formula, symmetry, theory, remark, result, expt.
CaIn₂Ga₂, I4/mmm, r2SCAN meta-GGA, -, Ca-site Vzz 0.66 ×10²¹ V/m²; quadrupole asymmetry parameter for calcium 0.00; magnitude of e²qQ/h at the Ca site 0.653 MHz; frequency of the uppermost Ca NQR line 0.140 MHz; In-site Vzz -8.37 ×10²¹ V/m²; quadrupole asymmetry parameter for indium 0.00, -
Sr₂ScNbO₆, C2/m, r2SCAN meta-GGA, -, avg. Bader vol. (Sr) 16.2 Å^3; avg. Bader vol. (Sc) 8.1 Å^3; avg. Bader vol. (Nb) 8.7 Å^3; avg. Bader vol. (O) 13.6 Å^3, -
Ta₂RuPtSn₂, I4̄2d, r2SCAN meta-GGA, -, ε_inf 18.5; ionic dielectric constant 9.10; refractive index 4.30; birefringence Δn 0.003; normal-incidence reflectance below the band gap 0.388; αel 24.3 Å³ per formula unit, -
P42/mnm IrO2(110) on I-42d CuPN2(101), -, r2SCAN+rVV10, this method failed a lab check: work of separation, work of separation 1.39 J/m^2, -
CsAgSnCl₆, P312, r2SCAN+rVV10 shifted to the HSE06 gap, -, n∞ 1.68; ε_inf 2.83; real refractive index (589 nm) 1.71; birefringence in the long-wavelength limit 0.014; Δn(589 nm) 0.017; Abbe number Vd 34, -
YCo₂In, Pmma, r2SCAN meta-GGA, the magnetic order is undecided, net magnetization 0.00 Bohr magnetons per atom, -
Nb₂ON₂F, Cmmm, DFT (PBEsol), -, E_f -1.90 eV/atom, -
Ir, P6₃/mmc, r2SCAN meta-GGA, -, electron-phonon coupling strength 0.49; relative contribution of the three lowest phonon branches to λ 29 %; critical temperature for superconductivity 1.2 K; superconducting Tc from anisotropic theory 1.3 K; superconducting transition temperature from the McMillan formula 1.3 K; Allen–Dynes Tc 1.4 K, "Ir (Fm-3m): electron–phonon coupling constant 0.34 (by McMillan's formula, inverted McMillan formula from Tc and the Debye temperature), superconducting temperature 0.113 K"